compound; space group; case; method; result; expt.
YNiSb; F-43m; -; PBEsol; "lowest optical phonon at the zone centre (negative if imaginary) 173.0 cm⁻¹; mean lattice thermal conductivity at 300 K 9.616 W/(m K); mean lattice thermal conductivity at 300 K with a single isotope of each element 9.877 W/(m K)"; thermal conductivity = 2.3 W/(m K) (300 K, lattice part)
A15 Ti3Sb; -; -; PBE; lowest optical phonon at the zone centre (negative if imaginary) 93.19 cm⁻¹; -
L12 ScPt3; Pm-3m; ε = +4.5% along [001], all other strain components zero; PBEsol; "lowest optical phonon at the zone centre (negative if imaginary) 105.3 cm⁻¹; resistivity from phonons at 300 K (in the basal plane) 19.54 μΩ cm; resistivity from phonons at 300 K (along c) 19.87 μΩ cm; electron-phonon coupling constant λ 0.348; electrons' mean free path at 300 K 7.301 nm"; -
rock-salt PbSe; Fm-3m; -0.8% biaxial strain in the (001) plane; TPSS; lowest optical phonon at the zone centre (negative if imaginary) 51.92 cm⁻¹; -
AgMo; Cmme; -; EAM (force field); lowest optical phonon at the zone centre (negative if imaginary) 29.55 cm⁻¹; -
hcp Re; -; (0001) biaxial strain, ε = -1.2%; EAM (force field); lowest optical phonon at the zone centre (negative if imaginary) 123.4 cm⁻¹; -
β-PbO2; P4_2/mnm; at 3 gigapascals; PBEsol; lowest optical phonon at the zone centre (negative if imaginary) -58.37 cm⁻¹; -
Ge5Si; P3m1; (11-20) biaxial strain, ε = +1.5%; PBEsol; lowest optical phonon at the zone centre (negative if imaginary) 56.17 cm⁻¹; -
TiCu2Al; P4mm; -; r²SCAN; "lowest optical phonon at the zone centre (negative if imaginary) 180.2 cm⁻¹; resistivity from phonons at 300 K (in the basal plane) 22.81 μΩ cm; resistivity from phonons at 300 K (along c) 18.76 μΩ cm; electron-phonon coupling constant λ 0.426; electrons' mean free path at 300 K 6.112 nm"; -
RuCuAl2; P4/mmm; -; MACE-MPA-0 (machine-learned potential); lowest optical phonon at the zone centre (negative if imaginary) 119.4 cm⁻¹; -
Mg3Zn3S5Te; P3m1; -; PET-OMAD-S (machine-learned potential); lowest optical phonon at the zone centre (negative if imaginary) 27.82 cm⁻¹; -
WMoS2Se2; P3m1; (0001) biaxial strain, ε = +1.5%; PBE+D3(BJ); lowest optical phonon at the zone centre (negative if imaginary) 29.24 cm⁻¹; -